SCAN run on Ba3Al2Si2 (Immm) finished: calculated electronic band gap = 0.00 eV
LDA run on CTiO4 (I41/amd) finished: calculated electronic band gap = 2.10 eV
HSE06 run on beta-NaFeO2-type magnesium tin nitride finished: calculated electronic band gap = 2.30 eV [experimental value: MgSnN2 (alloy, Fm-3m): band gap = 2.3 eV]
DD-r2SCANH with spin-orbit coupling run on BiI3 (P-31m) finished: calculated electronic band gap = 1.90 eV [experimental value: BiI3 (trigonal layered, R-3): band gap = 1.73 eV (bulk)]
PBE run on Mg2PtZnIn2 (F222) finished: calculated electronic band gap = 0.00 eV
HSE06 run on Au2HgP2 (Cmcm) finished: calculated electronic band gap = 0.00 eV
TPSS run on half-Heusler LiMgP (F-43m) finished: calculated electronic band gap = 1.49 eV [experimental value: optical gap = 2.43 eV (taken as a direct gap, at an unstated temperature)]
r²SCAN run on Li2MgSi (R-3m) finished: calculated electronic band gap = 0.00 eV
HSE06+D3 run on MnSc2CrN4 (C2) finished: calculated electronic band gap = 0.52 eV
PBEsol+D3 run on NaCl-type strontium monoxide, +1% biaxial strain in the (111) plane finished: calculated electronic band gap = 3.13 eV [experimental value: unstrained SrO (Fm-3m): band gap = 5.7 eV]
HSE06 run on NaAuF2 (R-3m) finished: calculated electronic band gap = 2.84 eV
r2SCAN+U run on CaFe3O6 (R3) finished: calculated electronic band gap = 0.67 eV
r²SCAN run on sodium monosulfide (P-62m) finished: calculated electronic band gap = 2.65 eV
MS2 run on Cd3TeS2 (Cmc21) finished: calculated electronic band gap = 1.27 eV
HSE06 run on LiBaInAs2 (P3m1) finished: calculated electronic band gap = 0.17 eV
PBE run on C16 Zr2Ni (I4/mcm) finished: calculated electronic band gap = 0.00 eV [experimental value: band gap = 0 eV (a metal, no gap)]